## orthorhombic SiSe2
revPBE results
remark: it relaxed far from the starting structure
enthalpy of formation: -0.49 eV per atom
lab value: formation enthalpy -180 kJ/mol (298 K, thermochemical tables)

## Ge1 Ni1 Sn2 Sr1 (space group I4mm, No. 107)
DFT (PBEsol) results
enthalpy of formation: -0.51 eV per atom

## C12H9Cl2N5OZn2 (space group C2/c, No. 15)
r2SCAN+rVV10 results
enthalpy of formation: -0.24 eV per atom

## Hf1 Mg1 Ni4 (space group F-43m, No. 216)
LAK results
enthalpy of formation: -0.29 eV per atom

## Ba2 N2 Te1 (space group C2/m, No. 12)
r2SCAN+rVV10 results
enthalpy of formation: -1.24 eV per atom

## Na2 O6 Te1 Th1 (space group R-3, No. 148)
DFT (r2SCAN) results
enthalpy of formation: -2.31 eV per atom

## Ca1 Ga1 H5 (space group F-43m, No. 216)
RPA@r2SCAN results
enthalpy of formation: -0.10 eV per atom

## Al1 Zr2 (space group I4/mcm, No. 140)
r2SCAN+SOC results
enthalpy of formation: -0.37 eV per atom

## Bi1 Si2 Sr6 (space group Immm, No. 71)
DFT (r2SCAN) results
enthalpy of formation: -0.56 eV per atom

## Cd6 Mg1 Se6 Te1 (space group R3m, No. 160)
r2SCAN+rVV10 results
remark: doubtful: it includes the strain energy of another functional's geometry
enthalpy of formation: -0.76 eV per atom

## Dy1 H3 (space group P6_3/mmc, No. 194)
MACE-MPA-0 (machine-learned potential) results
enthalpy of formation: -0.68 eV per atom

## Co3 Ga2 Gd1 (space group P6/mmm, No. 191)
DFT (r2SCAN) results
enthalpy of formation: -0.29 eV per atom

## NaGd(SO4)2·H2O (space group P3221)
DFT (r2SCAN) results
enthalpy of formation: -2.00 eV per atom

## N6 P3 Ti1 (space group C2, No. 5)
r2SCAN+rVV10 results
enthalpy of formation: -0.71 eV per atom

## Cd4 S1 Te4 Zn1 (space group R3m, No. 160)
DFT (r2SCAN) results
enthalpy of formation: -0.58 eV per atom

## La1 Pd2 Y1 (space group Amm2, No. 38)
r2SCAN+SOC results
enthalpy of formation: -0.88 eV per atom

## Mg1 Ni2 Sn1 (space group P6_3/mmc, No. 194)
DFT (r2SCAN) results
enthalpy of formation: -0.20 eV per atom

## Nb2 Ni1 V3 (space group P6_3/mmc, No. 194)
DFT (r2SCAN) results
enthalpy of formation: -0.12 eV per atom

## alpha-Al2O3
PBE0 results
enthalpy of formation: -3.17 eV per atom
lab value: formation enthalpy -1675.7 kJ/mol, or -3.4735 eV/atom (corundum, single crystal, 298.15 K, combustion calorimetry)

## Al5 Mo3 (space group Cmmm, No. 65)
DFT-LDA results
enthalpy of formation: -0.15 eV per atom

## C2 Mo2 N4 Nb1 Ta3 (space group Pm, No. 6)
DFT (r2SCAN) results
enthalpy of formation: -0.86 eV per atom

## LaPtIn3 (space group I4mm)
MACE-MPA-0 (machine-learned potential) results
enthalpy of formation: -0.61 eV per atom

## Li3 Mn3 O8 Ti1 (space group P-1, No. 2)
r2SCAN+U results
enthalpy of formation: -2.34 eV per atom

## Ge1 Hg3 S2 Se2 (space group Cmmm, No. 65)
RPA@r2SCAN results
enthalpy of formation: -0.11 eV per atom

## NiSiO4 (space group P-1)
r2SCAN+U results
enthalpy of formation: -1.95 eV per atom

## Al4SnSb2Se (space group I-42m)
SCAN+rVV10 results
remark: doubtful: it includes the strain energy of another functional's geometry
enthalpy of formation: -0.23 eV per atom

## Br6 Li1 Na2 Np1 (space group R3, No. 146)
r2SCAN+rVV10 results
enthalpy of formation: -1.80 eV per atom

## K2 S5 Sn2 (space group C2/c, No. 15)
optB86b-vdW results
enthalpy of formation: -0.84 eV per atom

## P1 S1 Sc4 Te2 (space group P2/m, No. 10)
DFT (r2SCAN) results
enthalpy of formation: -1.65 eV per atom

## Fe3 Ga1 Rh12 (space group P4/mmm, No. 123)
DFT (r2SCAN) results
enthalpy of formation: -0.15 eV per atom

## Mg2 S1 Te4 Zn3 (space group R3m, No. 160)
DFT (r2SCAN) results
enthalpy of formation: -0.85 eV per atom

## CrTiO4 (space group P2/c)
r2SCAN+U results
enthalpy of formation: -2.62 eV per atom